Crystal; Space group; Case; experiment; Theory; Remark; Result
InSbSe; Cm; Cl_Se, at (0.89, 0, 0.22), Wyckoff 2a; -; r2SCAN+rVV10 with HSE06 band edges; -; "ZPL (h⁺ capture at q = -1) 1.05 eV; relaxation energy for hole capture in charge state -1 0.52 eV; average phonon energy ⟨ħω⟩ for hole trapping at a defect of charge -1 11 meV; lower bound on the Huang–Rhys factor S for hole capture in charge state -1 48.3; classical barrier ΔE_b for non-radiative hole capture in the -1 charge state 0.13 eV; vertical emission energy for radiative hole capture by the -1 state 0.52 eV"
Th₂Ta₂O₉; C222₁; -; -; r2SCAN shifted to the HSE06 gap; -; "direct-transition absorption onset at α = 1 × 10⁴ cm⁻¹ 5.22 eV; computed energy difference ΔE (absorption onset minus band gap) 0.27 eV; direct-transition absorption onset at α = 10 × 10⁴ cm⁻¹ 5.53 eV; optical absorption coefficient for vertical transitions at a wavelength of 589 nm 0.00 per μm; ideal solar cell efficiency for a 0.5 μm thick absorber with direct absorption only 0.0 %"
CaHf₄Rh₅; P4/mmm; -; -; r2SCAN; -; "abs. cross section per particle volume (small sphere in water, 400–700 nm) 19 μm²/μm³; abs. cross section per particle volume (small sphere in water, 700–1350 nm) 7.3 μm²/μm³"
Sc₃ZrN₃; I4̄3m; -; -; r2SCAN; -; "elastic modulus c11 293 GPa; elastic modulus c12 101 GPa; elastic modulus c44 129 GPa"
(001)-oriented Y₂OS₂ surface; P2₁/c; -; -; r2SCAN; -; surface formation energy 0.87 J m-2
olivine-type lithium cobalt phosphate; -; -; -; r2SCAN+U; -; "Pugh ratio (K/G) 1.87; longitudinal acoustic velocity 6.85 km s⁻¹; transverse sound velocity 3.83 km s⁻¹; average sound velocity 4.26 km s⁻¹; Debye temperature 586 K; κ_min 1.7 W/(m·K)"
Fe₃RhIr₁₂; P4/mmm; -; -; r2SCAN; -; cell volume per atom 13.9 A^3/atom
Y₂Pt₃Zn; R3̄m; -; -; r2SCAN+SOC; -; cell volume per atom 18.3 A^3/atom
Ca/ZnO (101̄0) Schottky junction; -; -; -; r2SCAN; -; interfacial energy -4.63 J m-2
Zr₄CuP; P4/mcc; Va_Cu⁰, 24-atom host supercell; -; r2SCAN; -; average DOS within approximately ±0.4 eV of the Fermi level 0.831 states/eV per atom
non-crystalline B₀.₇Si₀.₂₂Na₀.₀₈O₁.₅₃; -; -; -; r2SCAN+rVV10; a learned potential made the glass; "specific heat capacity in the harmonic approximation at 500 K 1.15 J/(g K); specific heat capacity in the harmonic approximation at 600 K 1.24 J/(g K)"
Ti₇NbN₈; Fm3̄m; -; -; r2SCAN; -; "zero-point volume expansion 0.74 % of volume; average atomic volume at 300 K 9.75 A^3/atom; ρ(300 K) 5.75 g/cc; static bulk modulus B_0 298 GPa; K(T = 0 K) 291 GPa; K(T = 300 K) 287 GPa"
TiO₂ (110) [P4₂/mnm]/Te₂O₅ (001), fit 2; -; -; -; r2SCAN+rVV10; -; "separation work 0.846 J m-2; minimum atom–atom distance between film and substrate 1.85 Å; dipole potential step across the interface 0.332 eV"
r-BS; R-3m; -; -; r2SCAN+rVV10 with HSE06 band edges; -; "Fermi-level limit for hole doping measured upward from the top of the valence band -2.09 eV; n-type doping limit below the CBM 0.17 eV"
Hg₂GeTe₄; I4̄; -; band gap = 0.4 eV (polycrystal, Goldsmid-Sharp estimate from the measured Seebeck maximum); DD-RSH-CAM; -; "computed largest E_g near the Fermi energy 0.848 eV; computed gap between the highest occupied and lowest unoccupied levels 0.848 eV"
V2O5; P42/mbc; -; -; r2SCAN; -; "energy gain on self-trapping of an excess electron 0.15 eV; self-trapped electron level depth 0.64 eV"